{"formula": "C4H8Cl3MoO2", "sg": "P-1", "xc": "r2SCAN+rVV10", "bulk over shear modulus": 1.78, "longitudinal sound speed [km/s]": 3.23, "transverse sound speed [km/s]": 1.83, "mean sound speed [km/s]": 2.03, "Debye temperature [K]": 266, "minimum lattice thermal conductivity [W/(m K)]": 0.74}
{"formula": "CaCu2GaAl", "sg": "P4/nmm", "xc": "r2SCAN", "states at the Fermi level [per eV per atom]": 0.43}
{"formula": "CeCo4B", "sg": "P6/mmm", "xc": "r2SCAN", "magnetisation [T]": 0.51, "spin polarisation at Fermi level [%]": -58, "expt.": "saturation moment per atom 0.183 μB (CeCo4B type)"}
{"formula": "Pd6Cu5Te", "sg": "Immm", "xc": "r2SCAN", "bulk modulus [GPa]": 158}
{"formula": "Y3Ag3Ge2Si", "sg": "P-62m", "xc": "r2SCAN", "wavelength (dip in reflectance) [nm]": 480, "reflectance (dip in reflectance) [%]": 46}
{"formula": "Rb2In2(Te4O10)(TeO3)2", "sg": "P-1", "case": "F at the O position, site 2i at 0.27 0.89 0.15", "xc": "r2SCAN with HSE06 band edges", "remark": "further charges may be stable", "zero phonon line (hole capture at charge -1) [eV]": 3.11, "relaxation energy (hole capture at charge -1) [eV]": 1.04, "mean phonon energy (hole capture at charge -1) [meV]": 44, "lower bound on the Huang Rhys factor (hole capture at charge -1)": 23.8, "classical barrier to nonradiative capture (hole capture at charge -1) [eV]": 1.03, "emission peak if radiative (hole capture at charge -1) [eV]": 2.07}
{"formula": "Al2TaC2", "sg": "Imm2", "xc": "r2SCAN", "density [g/cm³]": 7.292, "mean distance to the nearest neighbour [Å]": 2.096}
{"formula": "ZnMo2O7", "sg": "P21", "xc": "r2SCAN", "elastic constant (C11) [GPa]": 40.4, "elastic constant (C12) [GPa]": 4.3, "elastic constant (C13) [GPa]": -0.7, "elastic constant (C22) [GPa]": 20.9, "elastic constant (C23) [GPa]": 7.3, "elastic constant (C33) [GPa]": 70.7}
{"formula": "P-6m2 WN(10-10) on F-43m InP(110)", "xc": "r2SCAN+rVV10 with HSE06 band edges", "remark": "this method failed a lab check: a barrier's change between two metals on one substrate", "electron barrier [eV]": 0.55, "hole barrier [eV]": 0.84}
{"formula": "Sc2HfS4", "sg": "Cmmm", "xc": "PBEsol", "formation energy [eV/atom]": -1.92}
{"formula": "6H-zinc sulphide", "sg": "P63mc", "xc": "r2SCAN", "shear modulus [GPa]": 35.7, "Young's modulus [GPa]": 92.9, "Poisson ratio": 0.30, "density [g/cm³]": 4.13, "hydrostatic bulk modulus [GPa]": 78.5, "universal anisotropy index": 0.17, "expt.": "density 4.099 g/cm³ (6H); ZnS (F-43m): Poisson's ratio 0.32 (295 K, Voigt-Reuss-Hill average of measured elastic constants); ZnS (cubic, F-43m): shear modulus 33 GPa (293 K, polycrystal average from single-crystal data); ZnS (phase not stated): Young's modulus 74.5 GPa (FLIR grade); ZnS (β, F-43m): bulk modulus 76.6 GPa"}
{"formula": "tetragonal zirconia-type HfO2(001) with an Ir(001) overlayer", "xc": "r2SCAN+rVV10", "remark": "this method failed a lab check: a work of adhesion's change between two substrates", "work of separation [J/m²]": 1.82, "work of adhesion (at most twice the metal's surface energy) [J/m²]": 1.82, "contact angle [degrees]": 119}
{"formula": "CsNa2P", "sg": "R3m", "case": "on the lattice of CsNa2As", "xc": "HSE12s", "calculated band gap [eV]": 0.52}
{"formula": "Ag6Zn3F14", "sg": "P3", "xc": "r2SCAN", "energy above hull [meV/atom]": 74, "cohesive energy [eV/atom]": 3.17, "density [g/cm³]": 6.01}
{"formula": "MnC6N2H4Br2", "sg": "P21", "xc": "r2SCAN+rVV10", "volume [Å³/atom]": 14.6, "expt.": "volume 15.32 Å³/atom (298 K, diffraction)"}
{"formula": "GaCrF6", "sg": "R-3", "xc": "a test of r2SCAN+U's magnetic order (no splitting calculated)", "remark": "not an altermagnet", "mean altermagnetic splitting in HSE06 [eV]": 0.000}
{"formula": "Hf2ZrGa3Al6", "sg": "Fmmm", "xc": "PBEsol", "remark": "without LO-TO splitting", "highest zone-center phonon [cm-1]": 339}
{"formula": "K5PaS5", "sg": "C2/m", "xc": "r2SCAN+rVV10", "volume [Å³/atom]": 30.8}
{"formula": "Zr13Co2", "sg": "P-1", "xc": "r2SCAN", "mean Bader charge (Zr) [e]": 0.34, "mean Bader charge (Co) [e]": -2.18}
{"formula": "VMo5Si2", "sg": "P-4m2", "xc": "r2SCAN", "states at the Fermi level [per eV per atom]": 0.48}
{"formula": "titanium phosphide (TiP)", "sg": "P63/mmc", "xc": "r2SCAN", "plasma energy [eV]": 2.9, "root mean square Fermi speed [×10⁶ m/s]": 0.35, "states of both spins at Fermi level [per eV per atom]": 0.39, "electron phonon coupling lambda": 0.18, "transport electron phonon coupling": 0.22, "phonon energy below which half of the transport coupling lies [meV]": 28}
{"formula": "Zr10Ga6C", "sg": "P-31m", "case": "neutral B interstitial defect, 34-atom cell, from the pure elements", "xc": "HSE06", "remark": "doubtful: it includes the strain energy of another functional's geometry", "formation energy [eV]": -1.13}
{"formula": "Si2N2O(110) [Cmc21] on top of HfN(100) [Fm-3m]", "xc": "r2SCAN+rVV10", "remark": "this method missed its lab check", "static permittivity of the film's bulk crystal along the normal": 5.92, "electronic permittivity of the film's bulk crystal along the normal": 3.20}
{"formula": "C14H32Br6P2Se", "sg": "P-1", "xc": "r2SCAN+rVV10", "hole mass (at 6° from b) [m_e]": 17, "hole mass (at 10° from a) [m_e]": 26}
{"formula": "Ti2Fe2Rh2AlGa", "sg": "P-4m2", "xc": "r2SCAN", "elastic constant C33 [GPa]": 380.6, "elastic constant C44 [GPa]": 130.8, "Poisson's ratio (Hill average)": 0.252, "longitudinal speed of sound in a polycrystal [km/s]": 6.888, "transverse speed of sound in a polycrystal [km/s]": 3.968, "elastic Debye temperature [K]": 557.6}
{"formula": "Sr3MnSb2O9", "sg": "P-3m1", "xc": "r2SCAN+U", "electrons per atom (filled shells, Mn 3d)": 5.2, "band centre from the Fermi level (filled shells, Mn 3d) [eV]": -2.65, "electrons per atom (filled shells, Sb 5s)": 0.6, "band centre from the Fermi level (filled shells, Sb 5s) [eV]": -9.98, "electrons per atom (filled shells, Sb 5p)": 1.1, "band centre from the Fermi level (filled shells, Sb 5p) [eV]": -6.71}
{"formula": "Ba3ZrV2O9", "sg": "C2", "xc": "r2SCAN+U", "shear modulus [GPa]": 89.9, "Young's modulus [GPa]": 219, "Poisson ratio": 0.22, "density [g/cm³]": 6.25, "hydrostatic bulk modulus [GPa]": 128, "universal anisotropy index": 0.27}
{"formula": "CuTiF6", "sg": "I4/mmm", "xc": "r2SCAN+U", "largest spin moment within a sphere [μB]": 0.84}
{"formula": "Zr2Co3", "sg": "Cmce", "xc": "r2SCAN", "density [g/cm³]": 7.78}
{"formula": "HfZr2TiReOs3", "sg": "P4mm", "xc": "isotropic Eliashberg theory in PBEsol, with spin-orbit coupling", "superconducting temperature by isotropic Eliashberg theory, with spin-orbit coupling [K]": 0.3}
{"formula": "NaGaGeSe4", "sg": "I-4", "case": "on the lattice of AgGaGeSe4", "xc": "r2SCANh", "calculated band gap [eV]": 2.91}
{"formula": "CsNaCdS2", "sg": "P3m1", "xc": "PET-MAD-S 1.6 (machine-learned potential)", "lowest optical phonon at the zone centre (negative if imaginary) [cm⁻¹]": 55.85, "mean lattice thermal conductivity at 300 K [W/(m K)]": 1.609, "lattice thermal conductivity across the c axis at 300 K [W/(m K)]": 1.618, "lattice thermal conductivity along the c axis at 300 K [W/(m K)]": 1.591, "mean lattice thermal conductivity at 300 K with a single isotope of each element [W/(m K)]": 1.613}